First-principles data

Hf34.4Ba4.7O36N25 glass | r²SCAN+rVV10 (remark: a learned potential made the glass; this method failed its lab check; its conductivities tend to be low) | harmonic Allen-Feldman heat conductivity at 300 K: 0.705 W/m·K | heat diffusivity at 300 K: 0.308 mm²/s
A15 Nb3Ir | RPBE | ΔHf: -0.44 eV/atom
rock-salt PbSe (space group Fm-3m), -3.6% uniaxial strain along [111] | PET-OMAD-S (machine-learned potential) | wavenumber of the lowest-lying optical phonon at the Brillouin zone centre (negative if imaginary): 47.88 cm⁻¹
K2PO3F (space group Pnma), (001) surface, ending in O (out of OF) over F (out of OF), K, P, 2 O, K, K, 2 O, P, K, OF, OF and K | r²SCAN | specific surface energy: 0.44 J m-2
KAcSn2Cl8 (space group P-1) | r²SCAN+rVV10 | electric field gradient (EFG) Vzz at potassium nuclei: -1.42 ×10²¹ V/m² | asymmetry parameter of the electric field gradient at K: 0.04 | absolute value of the nuclear quadrupole coupling constant of potassium: 2.07 MHz | highest NQR transition frequency for K: 1.03 MHz | electric field gradient (EFG) Vzz at actinium nuclei: -16.9 ×10²¹ V/m² | asymmetry parameter of the electric field gradient at Ac: 0.49
WB2 (0001)/CaMg2Bi2 (0001) stack | r²SCAN+rVV10 with HSE06 band edges (remark: this method failed a lab check: a barrier's change between two metals on one substrate) | electron Schottky barrier: 0.0287 eV
Pt5GaP (space group P4/mmm), holes | r²SCAN + spin-orbit coupling (remark: The undoped crystal's own electrons and holes change the coefficient by 10 μV/K or more up to 10²⁰ per cm³ at 300 K, up to 10²¹ at 600 K and up to 10²¹ at 900 K, and the second set's often at heavier doping and lower temperature too. Those values, of which some even have their sign reversed, hang on the overlap, and on giving electrons and holes the same relaxation time. r2SCAN can close a real gap. HSE06 gives these bands no gap) | Seebeck coefficient at 900 K and a carrier concentration of 1e+18 cm⁻³: -3 μV/K | Seebeck coefficient at 900 K and a carrier concentration of 1e+19 cm⁻³: -3 μV/K | Seebeck coefficient at 900 K and a carrier concentration of 1e+20 cm⁻³: -2 μV/K | Seebeck coefficient at 900 K and a carrier concentration of 1e+21 cm⁻³: 7 μV/K
CsLiSO4 (space group F-43m) | AM05 | static dielectric constant: 6.2
LuSBr (space group Pmmn) | r²SCAN+rVV10 | volume: 27.5 Å3/atom
SrPdCu2Ga (space group Imm2) | r²SCAN | N(EF): 0.51 per eV per atom
Mg2TeSe (space group R3m), antimony at the tellurium position (SbTe) | r²SCAN+rVV10, against HSE06's band edges | EC − ED: 2.12 eV | energy of the defect's acceptor level (E_VBM = 0): 1.28 eV | ionization energy of the deepest defect level, measured from the nearer band edge: 1.28 eV | defect PL peak position: 0.91 eV | classical capture barrier: 0.46 eV
NaLiBF5 (space group C2/c) | GW (G₀W₀@r²SCAN) | calculated electronic band gap: 12.02 eV
Hf3Sn (space group Pm-3m) | r²SCAN | ε2 at 0.5 eV excluding the intraband (Drude) term: 65 | ε2 at 0.75 eV excluding the intraband (Drude) term: 49 | ε2 at 1 eV excluding the intraband (Drude) term: 43 | ε2 at 1.25 eV excluding the intraband (Drude) term: 41 | ε2 at 1.5 eV excluding the intraband (Drude) term: 30 | ε2 at 2 eV excluding the intraband (Drude) term: 14
Co2Si (space group P6_3/mmc) | r²SCAN | volume: 10.3 Å3/atom [measured: Co2Si (Pnma): volume 10.89 Å³/atom (diffraction)]
RbPb2PuCl8 (space group Pmmm) | r²SCAN+rVV10 | DOS effective mass md* of the conduction band: 12 mₑ | NC (300 K): 1e+21 cm⁻³ | energy separation to the next conduction band of the same spin: 0.03 eV | energy distance to the bottom of the conduction band of opposite spin: 1.25 eV | effective mass of holes: 9.5 mₑ | density of states effective mass of holes: 6.2 mₑ
AgCd2GaSe4 (space group Pm) | r²SCAN+rVV10 | minimum Ga–Se interatomic distance: 2.38 Å | minimum Cd–Se interatomic distance: 2.53 Å | minimum Ag–Se interatomic distance: 2.56 Å
Sr2Ti2O5 (space group P4/mmm) | r²SCAN+U | net spin moment: 0.00 Bohr magnetons per atom
C14H12Br2HgN2O4 (space group C2/c) | r²SCAN+rVV10 | effective mass of holes in the c direction: 3.5 mₑ | hole eff. mass (b direction): 3.8 mₑ
PtNi2Ga (space group I-4m2) | MS1 | near-Fermi-level density of states (DOS, window half-width ≈ 0.2 eV): 1.328 states/eV per atom | mean carrier speed at the Fermi energy: 2.135 10⁵ m/s
Mg2Ta2O7 (space group Fd-3m) | DD-RSH-CAM | calculated minimum direct band gap: 5.173 eV
AgCd2InSe4 (space group I-42m), holes | r²SCAN + spin-orbit coupling (remark: The undoped crystal's own electrons and holes change the coefficient by 10 μV/K or more up to 10¹⁹ per cm³ at 900 K, and the second set's often at heavier doping and lower temperature too. Those values hang on the gap, and on giving electrons and holes the same relaxation time. r2SCAN usually makes a gap too narrow. HSE06 gives these bands a gap of 1.13 eV) | Seebeck coefficient at 600 K and a carrier concentration of 1e+18 cm⁻³: 607 μV/K | Seebeck coefficient at 600 K and a carrier concentration of 1e+19 cm⁻³: 419 μV/K | Seebeck coefficient at 600 K and a carrier concentration of 1e+20 cm⁻³: 239 μV/K | Seebeck coefficient at 600 K and a carrier concentration of 1e+21 cm⁻³: 107 μV/K
PtS2Cl2 (space group C2/m) | r²SCAN+rVV10 | electron mass parallel to the c-axis: 0.44 mₑ | effective electron mass in the b direction: 1.4 mₑ
Ca3Ir4Ge13 (space group Pm-3n) | r²SCAN | electric field gradient (EFG) Vzz at calcium nuclei: 2.85 ×10²¹ V/m² | asymmetry parameter of the electric field gradient at Ca: 0.00 | absolute value of the nuclear quadrupole coupling constant of calcium: 2.81 MHz | highest NQR transition frequency for Ca: 0.602 MHz
Sc6GeS4 (space group Cmcm) | r²SCAN | ΔHf: -1.75 eV/atom